First-principles data

* Hg$_2$P$_2$O$_7$·2H$_2$O in P$\bar{1}$, #2, holes: r2SCAN + spin-orbit coupling (remark: The holes are so heavy that they may hop rather than move in bands, which the calculation assumes) Seebeck coefficient at 600 K (doping 1e+18 per cm³) 771 μV/K, Seebeck coefficient at 600 K (doping 1e+19 per cm³) 573 μV/K, Seebeck coefficient at 600 K (doping 1e+20 per cm³) 374 μV/K, Seebeck coefficient at 600 K (doping 1e+21 per cm³) 169 μV/K
* Rb2WBr6(110) slab in C2/m, terminated by RbBr3 over W, from the bulk band edges: hybrid DFT (HSE06) surface electron affinity 4.5 eV
* Lu2Os2Si2C in C2/m: DFT (r2SCAN) colour CIELAB (L*) 71, colour CIELAB (a*) 4, colour CIELAB (b*) -2, colour CIELAB (C*) 4
* glassy B-H-N (35 at.% H and 26 at.% N, balance B, mass density 2.630 g cm⁻³): r2SCAN+rVV10 (remark: a learned potential made the glass; the glass is under strong stress; this method failed its lab check; its conductivities tend to be low) Allen-Feldman thermal conductivity at 300 K 1.81 W/(m K), thermal diffusivity at 300 K 0.752 mm²/s
* CsKGa$_2$Br$_8$ in R$\bar{3}$, #148: hybrid DFT (HSE06) computed least direct gap 4.94 eV, computed band gap with spin-orbit coupling 4.78 eV, computed least direct gap with spin-orbit coupling 4.78 eV
* Cd$_3$As$_2$ in I4$_1$/acd, #142: optB86b-vdW volume 26 Å³/atom; vs lab value: volume = 25.36 Å³/atom (100 K, diffraction)
* NiAs-type MgTe, -1% uniaxial strain along [11-20]: MS2 computed band gap 1.2 eV; vs lab value: unstrained MgTe (F-43m): band gap = 3.5 eV (quoted in the Experimental column of Table 1)
* LaUO$_4$ in R$\bar{3}$m, #166: hybrid DFT (HSE06) sizes of the largest moments within atomic spheres (U) 0.87 μB
* AlZr$_2$Au$_3$ in P4/mmm, #123: vdW-DF-cx lowest optical phonon at the zone centre (negative if imaginary) 54.88 cm⁻¹
* Al$_2$SiO$_2$N$_2$ in P4$_1$22, #91: hybrid DFT (HSE06) computed least direct gap 5.42 eV; vs lab value: Al2SiO2N2 (beta-sialon, P63/m): band gap = 5.0 eV (ceramic)
* Ba2SrRuO6 in I4/m: hybrid DFT (HSE06) computed least direct gap 0.60 eV
* BaPd$_5$P$_3$ in Cmcm, #63: DFT (r2SCAN) phonon-limited resistivity at 300 K along the best direction in r2SCAN 53.70 μΩ cm
* CsHoZnTe$_3$ in Cmcm, #63, F-on-Te substitution, site 8f at 0 0.38 0.56, in the growth that favours it most: r2SCAN+rVV10 with HSE06 band edges (remark: further charges may be stable) formation energy with Fermi level at valence band top (charge +1) 0.52 eV, formation energy with Fermi level at valence band top (charge -1) 3.21 eV
* Hf$_6$PdSn in Pm$\bar{3}$, #200: DFT (r2SCAN) magnetisation 0.022 T, spin polarisation at Fermi level -8 %
* Sr$_2$InGa in P4/mmm, #123: DFT (r2SCAN) permittivity at 633 nm (ε1) -7.5, permittivity at 633 nm (ε2) 11
* K$_2$Cd$_4$MnO$_4$(ClO$_4$)(OH)$_8$ in P$\bar{1}$, #2: DFT (r2SCAN) energy of formation -1.1 eV/atom
* CeHf$_3$O$_8$ in P$\bar{1}$, #2, O interstitial, in the growth that favours it most: r2SCAN with HSE06 band edges formation energy with Fermi level at valence band top (charge 0) 2.27 eV, formation energy with Fermi level at valence band top (charge -1) 4.85 eV, formation energy with Fermi level at valence band top (charge -2) 6.53 eV
* LaRhP in I41md, -2.4% uniaxial strain along [110]: hybrid DFT (HSE06) lowest optical phonon at the zone centre (negative if imaginary) 86.32 cm⁻¹
* perovskite SmTiO$_3$: r2SCAN+U site moments without 4f moments (Ti) 0.68 μB
* Cu$_2$ScO$_4$ in I4$_1$/a, #88: DFT (r2SCAN) energy above hull 5 meV/atom, cohesive energy 5.13 eV/atom, density 5.67 g/cm³
* Sr$_3$InN$_3$ in P6$_3$/m, #176: hybrid DFT (HSE06) electronic permittivity 5.92, refractive index 2.43, birefringence 0.361, reflectance below the gap 0.174, electronic polarisability 21.2 Å³ per formula unit
* Cs$_2$CaCe$_2$S$_6$ in C2/m, #12: r2SCAN+rVV10 shifted to the HSE06 gap computed onset above band gap 0.20 eV, onset of direct absorption at 10 per μm 2.75 eV, direct absorption at 589 nm 0.00 per μm, efficiency of an ideal solar cell 0.5 μm thick by direct absorption 8.9 %
* alpha-Na$_2$MgPb: DFT (r2SCAN) highest mode slope 12.2 cm-1/GPa, highest mode Gruneisen parameter 1.19, least Gruneisen parameter of modes from 50 cm-1 0.8, bulk modulus 22 GPa
* BiAlO$_3$ in Pcca, #54: r2SCAN + spin-orbit coupling valence spin splitting 0.00 meV, valence spin splitting coefficient α 0.00 eV Å, conduction spin splitting 0.00 meV, conduction spin splitting coefficient α 0.00 eV Å
* CoNi2InSb in P-6m2: DFT-PBEsol density of states within about 0.2 eV of the Fermi level 0.882 states/eV per atom, shear modulus (Hill average) 58.13 GPa, Young's modulus (Hill average) 154.1 GPa, elastic constant C11 243.0 GPa, elastic constant C12 155.4 GPa, elastic constant C13 66.39 GPa
* Pt$_3$PdCo$_2$Si$_6$ in Pmm2, #25: SOGGA computed band gap 0.0 eV
* La9Al5S21 in R3, (10-11) surface: DFT (r2SCAN) surface energy 0.7 J/m2
* SrMg$_2$PbTe$_4$ in P2/m, #10: SevenNet-l3i5 (machine-learned potential) lowest optical phonon at the zone centre (negative if imaginary) 27.08 cm⁻¹
* Mg$_2$SSe in R$\bar{3}$m, #166, at 10 GPa: DFT-PBEsol lowest optical phonon at the zone centre (negative if imaginary) 174.9 cm⁻¹, mean lattice thermal conductivity at 300 K 13.73 W/(m K), lattice thermal conductivity across the c axis at 300 K 13.32 W/(m K), lattice thermal conductivity along the c axis at 300 K 14.55 W/(m K), mean lattice thermal conductivity at 300 K with a single isotope of each element 14.53 W/(m K)
* Sc$_4$As$_3$Te in P6$_3$/mmc, #194, (0001) face, top layer a half-occupied layer of Te, then Sc: DFT (r2SCAN) surface energy 1.0 J/m2
* amorphous Sn0.45Zn0.28Ga0.19In0.08O1.58: r2SCAN+rVV10 (remark: a learned potential made the glass) Cahill-Pohl minimum thermal conductivity at 300 K 0.96 W/(m K), Cahill-Pohl minimum thermal conductivity at high temperature 1.1 W/(m K), longitudinal speed of sound 5.12 km/s, transverse speed of sound 2.64 km/s
* CsY(BH$_4$)$_4$ in I4$_1$/a, #88: DFT (r2SCAN) electrons per atom (filled shells, H 1s) 1.0, band centre from the valence band top (filled shells, H 1s) -1.98 eV